* Au in Fm-3m: GGA-PBEsol elastic constant C44 37.00 GPa, Poisson's ratio (Hill average) 0.433, longitudinal speed of sound in a polycrystal 3.311 km/s, transverse speed of sound in a polycrystal 1.135 km/s, elastic Debye temperature 149.6 K; vs expt.: C44 = 40 GPa (single crystal), Poisson's ratio = 0.42 (hard drawn), longitudinal speed of sound = 3.24 km/s (approximate), transverse speed of sound = 1.19 km/s (polycrystal), Debye temperature = 175 K (Bloch-Grüneisen fit to resistivity)
* Ga2Te2ClI, sheet, +1.5% biaxial strain in its plane: GGA-PBEsol (remark: doubtful) ionization energy 6.15 eV
* La2TeBr2 in P-3m1, No. 164: r2SCAN+rVV10 density 5.49 g/cm³, energy above competing phases 35 meV/atom, cohesive energy 4.73 eV/atom, states at Fermi level 0.46 per eV per atom
* Ba2SrPt intermetallic in P3m1, No. 156: r2SCAN meta-GGA density 4.81 g/cm³, cohesive energy 3.39 eV/atom, states at Fermi level 0.65 per eV per atom
* rock-salt lanthanum monosulfide in Fm-3m, No. 225, (001) plane strained biaxially by +2%: GGA-PBEsol resistivity times mean free path, ρλ (in the basal plane) 11.75 10⁻¹⁶ Ω m², resistivity times mean free path, ρλ (along c) 10.62 10⁻¹⁶ Ω m², energy relative to the unstrained cell 13.66 meV/atom, mean in-plane stress, positive in tension 4.204 GPa
* mercurous nitrate in P2_1/c, No. 14: r2SCAN+rVV10 formation energy -0.38 eV per atom
* SrSiN2 in P2_1/c, No. 14: r2SCAN+rVV10 magnetic moment 0.00 μB per atom
* strontium ferrate(VI) in I4_1/a, No. 88: r2SCAN+U+rVV10 volume 13.5 Å³ per atom